DFT results

monoclinic Hg6B8O15 [C2/c] | r2SCAN+rVV10 | computed band gap 3.39 eV
NaSnAs [P63mc] | r2SCAN+rVV10 | computed band gap 0.48 eV [experimental value: band gap = 0.65 eV (powder, diffuse reflectance)]